InGa3P2Sb2 (Cmm2); SG4; volume: 25.3 Å3/atom
tetragonal ZnCrZr2 (#123); r2SCAN meta-GGA; volume: 17.7 Å3/atom
monoclinic BiSb3STe5 (#6), +2.4% axial strain in the [001] direction; rev-vdW-DF2; volume: 33.4 Å3/atom
monoclinic Pb2STe (#8); HSE06 hybrid DFT; volume: 30.6 Å3/atom
monoclinic SnCeBa2S6 (#14); r2SCAN+rVV10; volume: 26.4 Å3/atom
triclinic C13H17N5OS2Zn (#2); r2SCAN+rVV10; volume: 10.2 Å3/atom
cubic PdMoTiZr (#216); DFT-LDA; volume: 16.0 Å3/atom
orthorhombic CoFeZr (#74); r2SCAN meta-GGA; volume: 14.4 Å3/atom
orthorhombic GaZnCaSr (#38); PET-OMat-S (machine-learned potential) (remark: doubtful: it relaxed to a cell whose proportions differ from the given one's by over 8%); volume: 29.3 Å3/atom
PtS2 (R-3m); r2SCAN+rVV10; volume: 19.9 Å3/atom [experiment: PtS2 (P-3m1): volume = 18.26 Å³/atom (diffraction)]
tetragonal IrRu3Hf4 (#139); r2SCAN meta-GGA; volume: 17.0 Å3/atom
trigonal Ni2CoSi6 (#164); r2SCAN meta-GGA; volume: 12.7 Å3/atom
orthorhombic Rh5Sb3 (#65); HISS; volume: 15.9 Å3/atom
monoclinic C26H12F2N2O4 (#14), under 2 GPa; HSE06+D3; volume: 9.2 Å3/atom [experiment: C26H12F2N2O4 (P21/c) at ambient pressure: volume = 10.64 Å³/atom (295 K, diffraction)]
Rb3Sc2NpTe6 (C2/m); r2SCAN+rVV10; volume: 35.4 Å3/atom
hexagonal PbGeTeO6 (#188); mBEEF; volume: 13.8 Å3/atom
AuZn (P31m); r2SCAN meta-GGA; volume: 15.7 Å3/atom [experiment: AuZn (Pm-3m): volume = 15.48 Å³/atom (diffraction)]
trigonal Bi5Ru3 (#147); r2SCAN+rVV10; volume: 27.6 Å3/atom
triclinic Li2MgSiS2Se2 (#1); PET-MAD-S 1.6 (machine-learned potential); volume: 21.6 Å3/atom
tetragonal Ag8Ca (#139); r2SCAN meta-GGA; volume: 18.5 Å3/atom
tetragonal In2ScLu5O (#107); r2SCAN meta-GGA; volume: 22.6 Å3/atom
Pt2Cu3Ag3 (Fmmm); HSE12; volume: 14.9 Å3/atom
tetragonal Sn2Ni2U (#139); r2SCAN meta-GGA; volume: 19.8 Å3/atom
rhombohedral CuK2Rb3As2 (#166); r2SCAN meta-GGA; volume: 32.7 Å3/atom